DFT results

HSE run on rocksalt magnesium selenide (space group Fm-3m) finished: calculated VBM–CBM gap = 2.66 eV; vs experimental value: MgSe (zincblende, F-43m): band gap 4.0 eV
GGA-PBEsol run on PtSnS2Se2 (space group Pm), nanosheet, 3 layers (remark: doubtful: it includes the strain energy of another functional's geometry) finished: energy of cleavage = 0.16 J/m2
r²SCAN run on rock-salt NaF (space group Fm-3m) finished: modulus of elasticity in shear = 35.5 GPa, Young modulus = 88 GPa; vs experimental value: shear modulus 31 GPa (rocksalt), Young's modulus 76 GPa
GGA-PBEsol run on AgTi (space group I41/amd) finished: crystallographic density D_x = 7.793 g cm⁻³, average nearest-neighbour interatomic distance = 2.847 Å, a-axis length = 4.095 Å, lattice parameter c = 7.914 Å, ⟨d_NN⟩ (Ti site, 12-fold coordination) = 2.864 Å
PBEsol, quasi-harmonic to first order run on nickel titanium sulfide (NiTi2S4) (space group Fd-3m) finished: α_L (directional mean, 300 K, PBEsol) = 7.8 ×10⁻⁶ K⁻¹, average linear thermal expansion coefficient from 300 to 1000 K calculated with PBEsol = 9.0 ×10⁻⁶ K⁻¹, thermodynamic Gruneisen parameter γ_th from PBEsol at T = 300 K = 1.23, thermal pressure coefficient αK_T at 300 K (PBEsol) = 2.73 MPa/K
r2SCAN+rVV10 run on cinnabar (mercury sulfide) (space group P3221) finished: electron effective mass = 0.53 m_e; vs experimental value: HgS (zinc blende, F-43m): electron mass 0.05 m_e
GGA-PBEsol run on Li9Y intermetallic (space group R-3m) finished: formation energy from the elements = 0.05 eV atom⁻¹
r²SCAN run on rocksalt hafnium monoboride finished: λ_e-ph = 0.473, electron mean free path (EMFP) at 300 K = 8.047 nm
HSE run on magnesium molybdate (MgMoO4) (space group Cmcm) finished: calculated VBM–CBM gap = 5.43 eV; vs experimental value: MgMoO4 (C2/m): band gap 4.97 eV (single crystal, optical absorption edge)
an optimally tuned hybrid with spin-orbit coupling run on NbSe2Cl2 (space group C2/m) finished: calculated VBM–CBM gap = 1.53 eV
r²SCAN run on Sc2Mg2HgCd3 intermetallic (space group R3m) finished: electrical resistivity of a square nanowire 8 nm wide at 300 K (r2SCAN) = 31.3 uOhm cm
r²SCAN run on SnInSbO6 (space group P312) finished: electron effective mass = 0.20 m_e
r²SCAN run on Co2FeO6 (space group C2/m) finished: formation energy from the elements = -1.18 eV atom⁻¹
r²SCAN run on Li3Ga2 intermetallic (space group R-3m), +5.4% shear strain between [0001] and [11-20] finished: calculated VBM–CBM gap = 0.00 eV
r²SCAN run on La3Th intermetallic (space group P4/mmm) finished: net magnetic moment μ = 0.00 μB per atom
HSE06+D3(BJ) run on gold(I) sulfide (Au2S) (space group Pn-3m), at 4 GPa finished: calculated lowest direct band-gap energy E_dir = 2.703 eV
r²SCAN run on magnesium beryllium indium telluride (MgBeIn2Te5) (space group P1) finished: ε_elec from r2SCAN = 7.64
PET-MAD-S 1.6 (machine-learned potential) run on LiIn2Ge (space group Fm-3m) finished: lowest ω_opt(Γ) (< 0 if imaginary) = 53.36 cm^-1
r2SCAN+rVV10 run on Ag2BaS2 (space group I4/mmm) finished: energy above the convex hull of competing phases = 14 meV atom⁻¹
PBE0@PBE run on MgZnSe2 (space group P63mc) finished: calculated lowest direct band-gap energy E_dir = 3.394 eV
PBE0 run on NaBeF3 (space group Pm-3m) finished: net magnetic moment μ = 0.00 μB per atom
r²SCAN run on manganese iron antimonide (Mn4FeSb4) (space group Imm2) finished: crystallographic density D_x = 7.09 g cm⁻³, atomization energy per atom = 3.20 eV atom⁻¹, DOS at E_F = 0.455 per eV per atom
r2SCAN+D4 run on H3P3O2Cl8 (space group P1) finished: average volume per atom = 23.9 Å³ per atom
r2SCAN+rVV10 run on NaSi5BO12 (space group P21) finished: average volume per atom = 15.0 Å³ per atom
GGA-PBEsol run on YHg intermetallic (space group Pm-3m) finished: average volume per atom = 24.6 Å³ per atom; vs experimental value: volume 24.92 Å³/atom (diffraction)
GGA-PBEsol run on MgZnSn2O6 (space group R3), at 2 GPa finished: static dielectric constant κ = 12.2
r²SCAN run on cesium lithium cadmium sulfide (CsLiCdS2) (space group P3m1) finished: calculated VBM–CBM gap = 2.05 eV
HSE run on Th2COF2 (space group R3m) finished: net magnetic moment μ = 0.00 μB per atom
PBEsol+D3(BJ) run on hexagonal sodium phosphide, -1% biaxial strain in the (0001) plane finished: average volume per atom = 21.2 Å³ per atom; vs experimental value: unstrained Na3P (P63/mmc): volume 23.32 Å³/atom (165 K, diffraction)
LDA run on AlGa2P2Sb (space group I-4m2) finished: directionally averaged hole effective mass (harmonic mean) = 0.170 m_e, Hill-averaged shear modulus G_H = 42.57 GPa, Young's modulus (Voigt–Reuss–Hill average) = 108.0 GPa, elastic modulus C11 = 146.0 GPa, elastic modulus C12 = 32.06 GPa
r2SCAN+rVV10 run on AgScVSe4 (space group Imma) finished: formation energy from the elements = -1.04 eV atom⁻¹
r2SCAN+rVV10 run on LaTeBr (space group Pmmn) finished: energy of exfoliation = 12.6 meV/Å²